Simulation summary

r²SCAN+rVV10 shifted to the HSE06 gap gives C3H6Cl4N3O2P3 (Cmc21) a refractive index na at 589 nm of 1.69, a nb(589 nm) of 1.68 and an index of refraction for c-polarized light (589 nm) of 1.70.

r²SCAN+U shifted to the HSE06 gap predicts that Ag2UBr6 (R-3) has a real part of the refractive index at 589 nm with the electric field perpendicular to c of 2.04 and an index of refraction for c-polarized light (589 nm) of 2.10.

r²SCAN shifted to the HSE06 gap predicts that Ba3CdIrO6 (R-3c) has a real part of the refractive index at 589 nm with the electric field perpendicular to c of 1.96 and an index of refraction for c-polarized light (589 nm) of 0.35.

r²SCAN shifted to the HSE06 gap predicts that CsKNpO4 (I4mm) has a real part of the refractive index at 589 nm with the electric field perpendicular to c of 1.94 and an index of refraction for c-polarized light (589 nm) of 1.93.

r²SCAN+rVV10 shifted to the HSE06 gap gives C14H15NO7 (P21) a principal refractive index at 589 nm (42° from a) of 1.58, a nb(589 nm) of 1.78 and a 589 nm refractive index for polarization 48° off the c-axis of 1.99.

r²SCAN shifted to the HSE06 gap gives BiInMoO6 (P-31c) a real part of the refractive index at 589 nm with the electric field perpendicular to c of 2.90 and an index of refraction for c-polarized light (589 nm) of 2.94.

r²SCAN shifted to the HSE06 gap gives LaIrF7 (P21/c) a principal refractive index at 589 nm (27° from a) of 1.64, a nb(589 nm) of 1.70 and a 589 nm refractive index for polarization 56° off the c-axis of 1.83.

r²SCAN shifted to the HSE06 gap predicts that KHgScF6 (P-31c) has a real part of the refractive index at 589 nm with the electric field perpendicular to c of 1.51 and an index of refraction for c-polarized light (589 nm) of 1.46.

r²SCAN+rVV10 shifted to the HSE06 gap gives Ru(CO)3(BF4)2·3H2O (R-3) a real part of the refractive index at 589 nm with the electric field perpendicular to c of 1.60 and an index of refraction for c-polarized light (589 nm) of 1.58.

r²SCAN shifted to the HSE06 gap predicts that aluminum oxide (P21/m) has a 589 nm refractive index for polarization 36° off the c-axis of 1.64, a principal refractive index at 589 nm (48° from a) of 1.66 and a nb(589 nm) of 1.67. In experiments on Al2O3 (R-3c), the refractive index is 1.75 (in the basal plane, Mueller matrix ellipsometry).

r²SCAN shifted to the HSE06 gap predicts that w-boron nitride (P63mc) has a real part of the refractive index at 589 nm with the electric field perpendicular to c of 2.06 and an index of refraction for c-polarized light (589 nm) of 2.09. Experiment gives BN (P63/mmc) a refractive index of 1.5333 (single crystal, at 1000 nm, along c, imaging spectroscopic ellipsometry). Experiment gives BN (hexagonal (h-BN), P63/mmc) a refractive index of 2.1 (in the basal plane).

r²SCAN+rVV10 shifted to the HSE06 gap predicts that C16H16N2 (P21/c) has a 589 nm refractive index for polarization 37° off the c-axis of 1.64, a nb(589 nm) of 1.95 and a principal refractive index at 589 nm (50° from a) of 2.44.

r²SCAN shifted to the HSE06 gap predicts that SrNd2Al2O7 (I4/mmm) has a real part of the refractive index at 589 nm with the electric field perpendicular to c of 1.96 and an index of refraction for c-polarized light (589 nm) of 1.99.

r²SCAN+rVV10 shifted to the HSE06 gap predicts that BaBiS2F (P4/nmm) has a real part of the refractive index at 589 nm with the electric field perpendicular to c of 4.37 and an index of refraction for c-polarized light (589 nm) of 2.91.

r²SCAN+rVV10 shifted to the HSE06 gap predicts that LaHCl2 (R3m) has a real part of the refractive index at 589 nm with the electric field perpendicular to c of 2.01 and an index of refraction for c-polarized light (589 nm) of 1.87.

r²SCAN+rVV10 shifted to the HSE06 gap predicts that NaOsOCl4 (C2/m) has a n(589 nm) nearly ⊥ bc of 2.21, a 589 nm refractive index for polarization 3° off the c-axis of 2.70 and a nb(589 nm) of 6.11.